Calculated properties

Compound  Space group  Case  experimental value  Functional  Result
Ti  P6/mmm  -  Ti (P63/mmc): resistivity = 48 μΩ cm (single crystal, along c, 273 K), electron–phonon coupling constant = 0.38 (empirical, from tunnelling, Tc and specific heat); Ti (hcp (α), P63/mmc): resistivity = 46.9 μΩ cm (single crystal, in the basal plane, 300 K)  PBEsol  softest optical mode frequency at q = 0 (negative if unstable) 139.1 cm⁻¹; basal-plane ρ_e-ph at room temperature 50.82 μΩ·cm; c-axis ρ_e-ph at room temperature 50.18 μΩ·cm; λ 0.472; electron MFP at room temperature 3.213 nm
K1 O3 Ru1  R-3, rhombohedral  kelvin: 600  -  PBEsol+DMFT on the frontier bands at 600 K, paramagnetic  paramagnetic DMFT energy gap in a low-energy model of the frontier bands 2.5 eV; long-lived local moment along one axis from paramagnetic DMFT on the frontier bands 2.9 μ_B; instantaneous local magnetic moment along one axis from DMFT on the frontier bands 2.95 μ_B
Al2PN  R3m  -  -  PBEsol  cell volume per atom 15.0 Å³/atom
Al1 Ge2 Na1 O6  R3, rhombohedral  -  -  r²SCAN  calculated density 5.08 g cm⁻³; signed distance to the hull of all other phases (positive above) 99 meV per atom; cohesive energy E_c 5.10 eV atom⁻¹
As1 Cu1 Zn1  F-43m, cubic  -  -  r²SCAN+rVV10  magnetic moment per atom 0.00 μ_B/atom
Lu1 N1 O1 Zn1  P3m1, trigonal  -  -  HSE06  computed minimum direct energy gap 3.16 eV
As1 Te3 Zr4  P-6m2, hexagonal  -  -  PET-OMat  (∂P/∂T)_V at room temperature (MLIP) 2.50 MPa/K
K2 Te3  Pnma, orthorhombic  -  -  r²SCAN+rVV10  K_0 18 GPa
Cd2 La1 Na1 O4  C2/c, monoclinic  -  -  HSE06  computed band-gap energy 3.05 eV
Ba1 In3 Li1  I-4m2, tetragonal  -  -  r²SCAN  bandwidth of hyperbolic dispersion 0.00 eV; chroma in the L*a*b* color space 2; lightness in CIE L*a*b* colour space 78; a* (+ red, − green) -1; CIELAB b* 1; minimum plasma energy over polarizations 3.95 eV
Hf6 Re1  P6₃/mmc, hexagonal  -  -  r²SCAN  calculated density 13.87 g cm⁻³; cohesive energy E_c 6.54 eV atom⁻¹; N(E_F) 1.273 per eV per atom
LiFeSe2  I-42d  -  -  r²SCAN  m_e* 2.19 m_e